According to r2SCAN, LiNp₅S₈ [P1, triclinic] has a Bader volume averaged over Li sites of 4.3 Å^3, a Bader volume averaged over Np sites of 20.0 Å^3 and a Bader volume averaged over S sites of 25.2 Å^3. At the r²SCAN+rVV10 level, Ba2CePaP4 [P2/m] shows a saturation magnetic polarisation Js of 0.044 T and a spin polarization at EF of 71 %. According to r2SCAN, La₆Au₅Sn [Cmmm, orthorhombic] has an enthalpy of formation of -0.83 eV atom⁻¹. At the r²SCAN+rVV10 level, the (110) surface plane of Ba₈As₅Se [I4̄, tetragonal] (Ba-terminated, with As, 2 Ba, As, Ba and As beneath) shows a WF of 2.75 eV. According to r²SCAN+rVV10, orthorhombic InS has a bulk modulus K of 35 GPa. According to r2SCAN, BaAgScS₃ [Cmcm, orthorhombic] has an enthalpy of formation of -1.76 eV atom⁻¹. According to PBEsol+SOC, ScPt₂Ni [I4/mmm, tetragonal] has a DOS within ~0.2 eV of EF of 1.097 states/eV per atom, a largest atomic spin magnetic moment of 0.371 μ_B and a largest single-atom μ_orb (magnitude) of 0.031 μ_B. At the HSE06+D3 level, C₆H₁₂S₂ [P1̄, triclinic] (at a pressure of 0.5 GPa) shows a largest S–ligand distance in the first coordination shell of 1.791 Å and a relative change in volume ΔV/V0 of -5.280 %. According to PET-OMat-S (machine-learned potential), ordered Cs₀.₅K₀.₅LiTe [P4mm, tetragonal] has a min. optical phonon freq. at Γ (imag. as negative) of 53.88 1/cm, a mean κ_lat (T = 300 K) of 0.913 W m-1 K-1, a κL (⊥ c, 300 K) of 1.145 W m-1 K-1, a phonon thermal conductivity along the c-axis at room temperature of 0.447 W m-1 K-1 and an orientation-averaged phonon thermal conductivity at room temperature for isotopically pure material of 0.919 W m-1 K-1. At the r2SCAN level, Rh₇Ir₃ [C2/m, monoclinic] shows a 11 component of the elastic stiffness tensor in Voigt notation of 569 GPa, a 12 component of the elastic stiffness tensor in Voigt notation of 217 GPa, a 13 component of the elastic stiffness tensor in Voigt notation of 150 GPa, a 22 component of the elastic stiffness tensor in Voigt notation of 504 GPa, a 23 component of the elastic stiffness tensor in Voigt notation of 217 GPa and a 33 component of the elastic stiffness tensor in Voigt notation of 570 GPa. At the r2SCAN level, La₂Ni₇ [P6₃/mmc, hexagonal] shows a saturation magnetic polarisation Js of 0.12 T and a spin polarization at EF of -39 %. Measurements on La2Ni7 (P63/mmc) find a saturation moment per atom of 0.08556 μB (in a saturating field, 4.2 K, magnetisation extrapolated from high field). At the r²SCAN+rVV10 level, hexagonal V₂AlC(0001)/cubic KBr(100) (remark: this method failed a lab check: work of separation) shows a work of interfacial separation of 0.563 J/m2. According to r2SCAN, Ti₈C₅ [R3̄m, rhombohedral] has a bulk modulus K of 180 GPa. According to r2SCAN, Zr₄MnRu₃ [P4/mmm, tetragonal] has an interband part of Im ε(ω) at a photon energy of 0.5 eV of 52, an interband part of Im ε(ω) at a photon energy of 0.75 eV of 43, an interband part of Im ε(ω) at a photon energy of 1 eV of 39, an interband part of Im ε(ω) at a photon energy of 1.25 eV of 32, an interband part of Im ε(ω) at a photon energy of 1.5 eV of 28 and an interband part of Im ε(ω) at a photon energy of 2 eV of 22. According to r²SCAN with HSE06 band edges, Cl on O's site in Ba3V2O8 [R-3m] (site 6c at 0 0 0.33) (remark: further charges may be stable) has a 0–0 transition energy for hole capture starting from charge state 0 of 3.58 eV, an E_rel (h⁺ capture at q = 0) of 1.05 eV, a ⟨ħω⟩ (h⁺ capture, initial q = 0) of 75 meV, a lower bound to the Huang-Rhys S factor for hole capture at a centre in charge state 0 of 14.0, a crossing-point barrier for nonradiative multiphonon hole capture by the center in charge state 0 of 1.52 eV and an Eem (radiative h⁺ capture, initial charge 0) of 2.53 eV. According to WC, ScMn₂B₆ [Immm, orthorhombic] (FM state) has a net magnetic moment μ of 0.12 μB/atom. At the evGW0@r²SCAN level, PtS2 [R-3m] (-2.4% biaxial strain in the (0001) plane) shows a computed direct gap Eg,dir of 1.793 eV. According to r²SCAN+rVV10, cubic TaN(100)/C15 ScNi₂(100) has a work of interfacial separation of 3.06 J/m2, a minimum interfacial distance of 1.87 Å and a CPD of -0.71 eV. According to r²SCAN+rVV10 with HSE06 band edges, rhombohedral RbDyO₂(0001) covered by tetragonal LuVO₄(100) (remark: 4f levels left out) has a valence-band edge of LuVO₄ above that of RbDyO₂ of -3.37 eV and a conduction-band edge of LuVO₄ above that of RbDyO₂ of -3.98 eV. At the Boltzmann equation in r²SCAN level, Rb₄Si₅O₁₂ [P4₂/n, tetragonal] (temperature: 300) shows a mean phonon thermal conductivity at room temperature calculated with the r2SCAN functional of 1.73 W m-1 K-1, a κ_lat along the lowest-conductivity axis (T = 300 K, BTE, r²SCAN) of 1.23 W m-1 K-1, a ratio of κL in the most conductive direction to that in the least conductive at room temperature (Boltzmann transport, r²SCAN) of 2.22, an average relative linewidth ⟨Γ/ω⟩ at room temperature from the r2SCAN phonon Boltzmann equation of 2.70 % and a Wigner coherence term as a fraction of the total lattice thermal conductivity at room temperature (r2SCAN, Boltzmann transport) of 16.00 %. According to r2SCAN, Sr₂CuZn₄Ge₃ [P4̄m2, tetragonal] has a bulk modulus K of 67 GPa. According to optB88-vdW, 1T-PtSe₂ has a volume per atom of 21.4 Å³ per atom. As measured, it has a volume of 20.18 Å³/atom (diffraction). According to r2SCAN, the (100) surface plane of CuBeO₂ [P4₂/mmc, tetragonal] (different surface termination) (remark: may be polar) has a specific surface energy of 1.51 J/m2. According to r2SCAN, the (10-10) surface of AuInO2 [P63/mmc] has a surface ionization energy of 5.38 eV. At the r2SCAN level, Ti4PdBi2 [I4/mcm] shows a density of states at the Fermi level of 0.65 per eV per atom. At the r²SCAN+U level, Ca₂SnVO₆ [P2₁/c, monoclinic] (at 600 kelvin) shows a median mean free path (MFP) of heat-conducting phonons of 13 nm, a median speed of heat-carrying phonons of 3.7 km/s and a median relaxation time of heat-carrying phonons of 3.3 ps. According to r²SCAN with HSE06 band edges, chlorine incorporated on the sulfur sublattice in AgTaS₃ [Cmcm, orthorhombic] (growth environment most conducive to this defect, lattice site 4c (0, 0.9, 0.25)) has a defect formation energy ΔHD,q (q = +1, EF = EV) of 0.83 eV and a defect formation energy ΔHD,q (q = 0, EF = EV) of 1.19 eV. At the r²SCAN+rVV10 level, SiCaZrOxNy glass (Si:Ca:Zr = 68:25:7, O:N = 95:5) (remark: a learned potential made the glass) shows a material density of 2.773 g/cc, a Young modulus of 68.979 GPa, a mean coordination of the cations of 4.554, a mean bond length of 1.910 Å and a formation energy relative to the pure elements of -3.004 eV atom⁻¹. At the r²SCAN+rVV10 shifted to the HSE06 gap level, SiS₂ [C2, monoclinic] shows a refractive index in the long-wavelength limit of 2.13, an electronic part of the relative permittivity (εel) of 4.54, a RI at 589 nm of 2.21, a long-wavelength birefringence of 0.087, a 589 nm birefringence of 0.102 and an Abbe value of 21. According to r2SCAN, Ca₂RhZn₃ [R3̄m, rhombohedral] (remark: metallic, and in good metals electrons carry most of the heat) has a carrier thermal conductivity at room temperature according to the Wiedemann–Franz law of 28 W m-1 K-1, a bulk modulus divided by modulus of rigidity of 2.23, a longitudinal speed of sound of 4.57 km/s, a transverse wave speed cT of 2.42 km/s, a mean sound velocity vm of 2.70 km/s, a Debye temperature of 304 K and a κph,min of 0.75 W m-1 K-1. According to r2SCAN, NbAgAu [P4/nmm, tetragonal] has an orbital-resolved DOS at EF for Nb 4d (eV⁻¹ per Nb atom) of 0.63, an orbital-resolved DOS at EF for Ag 4d (eV⁻¹ per Ag atom) of 0.030 and an orbital-resolved DOS at EF for Au 5d (eV⁻¹ per Au atom) of 0.077. At the r2SCAN level, Li3PSe4 [Pmn21] shows a min. optical phonon freq. at Γ (imag. as negative) of 43.45 1/cm, an average high-frequency dielectric constant of 4.545 and a n_avg (long-wavelength limit, mean over directions) of 2.132.